Within DFT (r2SCAN), intermetallic Y3Ir7Zn2 (space group No. 166) is found to have an abs. cross section per particle volume (small sphere in water, 400–700 nm) of 14 μm²/μm³ and an abs. cross section per particle volume (small sphere in water, 700–1350 nm) of 3.1 μm²/μm³. The (1 0 1) surface of hafnium copper silicide (HfCuSi) (space group No. 62) was studied in DFT-PBEsol, where its surface energy γ equals 2.2 J/m^2. Within DFT (r2SCAN), magnesium cadmium copper oxide (MgCd2Cu2O5) (space group No. 8) (remark: not the ground state) is found to have a V/N of 13 A^3/atom. ordered K1.5Na0.5Se (space group No. 115) was studied in SevenNet-0 (machine-learned potential), where its G_Hill equals 5.67 GPa, its E_Hill equals 15.44 GPa, its C11 equals 26.47 GPa, its C12 equals 16.88 GPa, its C13 equals 12.22 GPa and its C33 equals 30.54 GPa. Within PET-OMat-S (machine-learned potential), barium lanthanum oxide (Ba2La2O5) (space group No. 14) (+1.5% biaxial strain in the (001) plane) is found to have a V/N of 19 A^3/atom. intermetallic La4Pt2Bi (space group No. 63) was studied in DFT (r2SCAN), where its density equals 8.50 g cm⁻³, its formation energy ΔEcp relative to the most competing phases equals 33 meV atom⁻¹, its atomisation energy per atom equals 5.30 eV per atom and its N(EF) equals 0.66 per eV per atom. Within DFT (r2SCAN), TiBaGeO5 (space group No. 15) is found to have a principal EFG component Vzz at the Ba site of 16.2 ×10²¹ V/m², an EFG asymmetry parameter η at the Ba site of 0.08, a Ba quadrupolar coupling magnitude of 92.5 MHz, a highest zero-field quadrupole resonance frequency of the Ba nuclei of 46.3 MHz, a principal EFG component Vzz at the Ti site of -9.77 ×10²¹ V/m² and an EFG asymmetry parameter η at the Ti site of 0.58. Holes in Mg6TiO8 (space group Fm-3m) was studied in HSE06 with spin–orbit coupling, where its thermoelectric power at 300 K and a carrier density of 1e+18 cm⁻³ equals 783 μV/K, its thermoelectric power at 300 K and a carrier density of 1e+19 cm⁻³ equals 585 μV/K, its thermoelectric power at 300 K and a carrier density of 1e+20 cm⁻³ equals 387 μV/K and its thermoelectric power at 300 K and a carrier density of 1e+21 cm⁻³ equals 194 μV/K. Within r2SCAN+rVV10, beryllium indium bromide (BeIn2Br4) (space group No. 11) is found to have an electron effective mass mn* (density of states) of 0.74 m_0, an effective conduction band density of states (300 K) of 1.6e+19 cm^-3, a ΔE to next CB of 0.14 eV, a hole effective mass mh* of 1.3 m_0, a valence-band density-of-states effective mass of 2.8 m_0 and a 300 K effective density of valence-band states NV of 1.2e+20 cm^-3. Within DFT (r2SCAN), platinum aluminum germanide (Pt6AlGe) (space group No. 121) is found to have a shortest Pt–Ge bond length of 2.48 angstrom and a shortest Pt–Al bond length of 2.54 angstrom. Within r2SCAN with HSE06's shift, a-As29In17Se54 (remark: a learned potential made the glass) is found to have an index of refraction (n) for 1550 nm light of 2.957. Within HLE17, copper indium aluminum oxide (Cu2InAlO4) (space group No. 10) is found to have a calculated smallest direct gap of 1.671 eV. LaGeO6P (space group No. 7) was studied in r2SCAN+rVV10, where its magnetic moment equals 0.0 μB per atom. In the lab, AuKPSe3 (C2/m) shows a band gap of 1.93 eV (powder, 295 K, diffuse reflectance absorption edge). AuKPSe3 (space group No. 12) was studied in ωB97X, where its calculated smallest direct gap equals 6.556 eV. Within DFT (r2SCAN), Th2TlH4 (space group I4/mcm) is found to have a density of states at the Fermi energy including spin-orbit interaction of 0.19 per eV per atom. Within r2SCAN+rVV10, barium gadolinium sulfide (BaGd2S4) (space group No. 62) (at 300 K) is found to have a phonon frequency below which 50% of the heat is carried of 43 cm-1 and a phonon frequency below which 90% of the heat is carried of 101 cm-1. Zn7MgS6O2 (space group No. 156) was studied in DFT-PBEsol, where its hole effective mass (harmonic mean over directions) equals 0.445 m_0, its G_Hill equals 32.76 GPa, its E_Hill equals 87.34 GPa, its C11 equals 129.9 GPa, its C12 equals 65.89 GPa and its C13 equals 58.29 GPa. Within DFT (r2SCAN), calcium cobalt arsenide (CaCo5As3) (space group No. 63) is found to have a max. atomic-sphere spin moment ms of 1.31 μB and an energy of the lowest competing magnetic order relative to the lowest altermagnetic order of -86 meV per magnetic atom. Within DFT (r2SCAN), lanthanum yttrium copper sulfide (LaYCu2S4) (space group No. 164) is found to have a CBM effective mass of 0.81 m_0. Within r2SCAN+rVV10, praseodymium silver antimonide (PrAgSb2) (space group No. 129) is found to have a Drude plasma frequency of 4.56 eV, an RMS Fermi velocity of 9.07 ×10⁵ m/s, a λ × ρ0 of 24.5 ×10⁻¹⁶ Ω m², a smallest principal plasma frequency of 1.59 eV, an ωp,max of 5.46 eV and a resistivity scaling figure of merit ρλ for the best axis of 17.5 ×10⁻¹⁶ Ω m². palladium titanium oxide (Pd3TiO8) (space group No. 6) (temperature: 300) was studied in DFT (r2SCAN), where its LTC in the direction of easiest heat flow at 300 K from the phonon Boltzmann equation at the r2SCAN level equals 30.50 W/(m·K), its average lattice thermal conductivity κL at 300 K without isotope scattering (Boltzmann transport equation, r2SCAN) equals 14.75 W/(m·K), its relative weight of four-phonon processes in the scattering of heat-conducting phonons at 300 K (r2SCAN Boltzmann transport) equals 12.2 %, its phonon MFP at 50% of cumulative κL at 300 K from the Boltzmann transport equation with r2SCAN equals 53.3 nm, its lattice thermal conductivity κa at 300 K from r2SCAN BTE calculations equals 3.39 W/(m·K) and its κph(300 K) parallel to b from the Peierls–Boltzmann equation at the r²SCAN level equals 30.50 W/(m·K). The 193Ir Mössbauer parameters of intermetallic Fe2CoIr9 (space group No. 123) was studied in DFT (r2SCAN), where its average isomer shift relative to Ir metal equals 0.40 mm/s. BaNi2As2O8 (space group No. 148) was studied in r2SCAN+U, where its magnetic moment equals 0.0 μB per atom. P-type carriers in CdZr4P6O24 (space group No. 148) was studied in r2SCAN with spin–orbit coupling, where its thermoelectric power at 600 K and a carrier density of 1e+18 cm⁻³ equals 708 μV/K, its thermoelectric power at 600 K and a carrier density of 1e+19 cm⁻³ equals 510 μV/K, its thermoelectric power at 600 K and a carrier density of 1e+20 cm⁻³ equals 312 μV/K and its thermoelectric power at 600 K and a carrier density of 1e+21 cm⁻³ equals 122 μV/K. Ga2AlPAs2 (space group No. 119) was studied in DFT (r2SCAN), where its ΔHf equals -0.5 eV per atom. xanthoconite silver thioarsenite was studied in DFT (r2SCAN), where its occupied S 3p band centre relative to the VBM equals -3.20 eV. As measured, NiP2 (C2/c) has a density of 4.576 g/cm³ (x-ray). Within DFT (r2SCAN), monoclinic nickel diphosphide is found to have an energy above the convex hull of 20 meV atom⁻¹, an atomisation energy per atom of 4.22 eV per atom and a density of 4.55 g cm⁻³. FeNi3Al4 (space group Im-3m) (double counting: fixed, kelvin: 600) was studied in PBEsol+DMFT at 600 K with a fixed double counting, where its magnetic-ion character at the poorer band edge in DMFT, set to 0 if gapless or if a wide band determines the gap equals 0.00 %. thallium lead zirconium selenide (Tl2PbZrSe4) (space group No. 15) was studied in r2SCAN+rVV10, where its density equals 7.53 g cm⁻³, its formation energy ΔEcp relative to the most competing phases equals -10 meV atom⁻¹ and its atomisation energy per atom equals 4.02 eV per atom. Within r2SCAN+rVV10, NbIBr3 (space group No. 71) is found to have a number of 4d electrons per niobium atom in filled states of 3.9, a number of 5p electrons per iodine atom in filled states of 5.2, an occupied I 5p band centre relative to the VBM of -1.71 eV, a number of 4p electrons per bromine atom in filled states of 5.2 and an occupied Br 4p band centre relative to the VBM of -2.71 eV. manganese gallium silicide (Mn2GaSi) (space group No. 123) (on the lattice of Mn2AlSi) was studied in hybrid DFT (HSE06) (remark: doubtful: the cells may be in different spin or electronic states, so their differences needn't come from the stated change), where its minimum optical phonon frequency ω_min at the Γ point (imaginary modes negative) equals 19.68 cm-1. the cobalt metagermanate(0 1 0) surface (space group No. 15) (2 O termination above Co) was studied in r2SCAN+U, where its surface energy γ equals 0.9 J/m^2.